Simulation summary

## cubic scandium sesquioxide
DFT (r2SCAN) results
electronic permittivity: 4.26
ionic permittivity: 11.4
refractive index: 2.06
birefringence: 0.000
reflectance below the gap: 0.121
electronic polarisability: 7.39 Å³ per formula unit
measured: electronic permittivity 4 (from n squared), refractive index 1.9943 (single crystal, at 589.3 nm, small-prism refractometry)

## double perovskite Ca2AlTaO6
RPBE results
electronic permittivity: 4.27

## wurtzite GeSi
DFT (r2SCAN) results
electronic permittivity: 12.6
ionic permittivity: 0.01
refractive index: 3.55
birefringence: 0.137
reflectance below the gap: 0.314
electronic polarisability: 8.08 Å³ per formula unit

## Sr2ZnAsP (Cmc21)
hybrid DFT (HSE06) results
electronic permittivity: 8.26
refractive index: 2.87
birefringence: 0.070
reflectance below the gap: 0.234
electronic polarisability: 21.8 Å³ per formula unit

## sodium triniobate (Ibam)
DFT (r2SCAN) results
electronic permittivity: 5.69
ionic permittivity: 38.4
refractive index: 2.39
birefringence: 0.038
reflectance below the gap: 0.167
electronic polarisability: 19.5 Å³ per formula unit

## IrAsS (Pca21)
hybrid DFT (HSE06) results
electronic permittivity: 12.4
refractive index: 3.53
birefringence: 0.031
reflectance below the gap: 0.312
electronic polarisability: 9.28 Å³ per formula unit

## Sr3GeO5 (I4cm)
DFT (r2SCAN) results
electronic permittivity: 3.41
ionic permittivity: 17.8
refractive index: 1.85
birefringence: 0.017
reflectance below the gap: 0.089
electronic polarisability: 14.2 Å³ per formula unit

## Ba2PdHfO6 (Fm-3m)
hybrid DFT (HSE06) results
electronic permittivity: 5.68
refractive index: 2.38
birefringence: 0.000
reflectance below the gap: 0.167
electronic polarisability: 19.8 Å³ per formula unit

## Zn5SeS4 (I-4m2)
DFT (r2SCAN) results
electronic permittivity: 5.61
ionic permittivity: 3.12
refractive index: 2.37
birefringence: 0.000
reflectance below the gap: 0.165
electronic polarisability: 29.2 Å³ per formula unit

## GdTa3O9 (C2/m)
r2SCAN and PBEsol results
electronic permittivity: 5.75
ionic permittivity: 36.7
refractive index: 2.40
birefringence: 0.162
reflectance below the gap: 0.169
electronic polarisability: 22.3 Å³ per formula unit

## Ba2OBr2 (Ibam)
hybrid DFT (HSE06) results
electronic permittivity: 3.23
refractive index: 1.80
birefringence: 0.023
reflectance below the gap: 0.081
electronic polarisability: 15.7 Å³ per formula unit

## Rb2KRhF6 (Fm-3m)
hybrid DFT (HSE06) results
electronic permittivity: 2.18
refractive index: 1.48
birefringence: 0.000
reflectance below the gap: 0.037
electronic polarisability: 11.9 Å³ per formula unit

## NiPtF6 (R-3)
PBEsol+U results
electronic permittivity: 3.24
ionic permittivity: 1.79
refractive index: 1.80
birefringence: 0.048
reflectance below the gap: 0.082
electronic polarisability: 9.89 Å³ per formula unit

## Ba5(BO3)3Cl (C2221)
DFT (r2SCAN) results
electronic permittivity: 3.09
ionic permittivity: 7.76
refractive index: 1.76
birefringence: 0.027
reflectance below the gap: 0.076
electronic polarisability: 30.4 Å³ per formula unit

## BaYFe4O7 (C2)
r2SCAN+U and HSE06 results
remark: has imaginary modes
electronic permittivity: 5.12
refractive index: 2.26
birefringence: 0.527
reflectance below the gap: 0.150
electronic polarisability: 24.7 Å³ per formula unit
highest polar longitudinal frequency: 656 cm-1

## Sr2ZnSbN (P21/m)
hybrid DFT (HSE06) results
electronic permittivity: 7.69
refractive index: 2.77
birefringence: 0.480
reflectance below the gap: 0.221
electronic polarisability: 20.3 Å³ per formula unit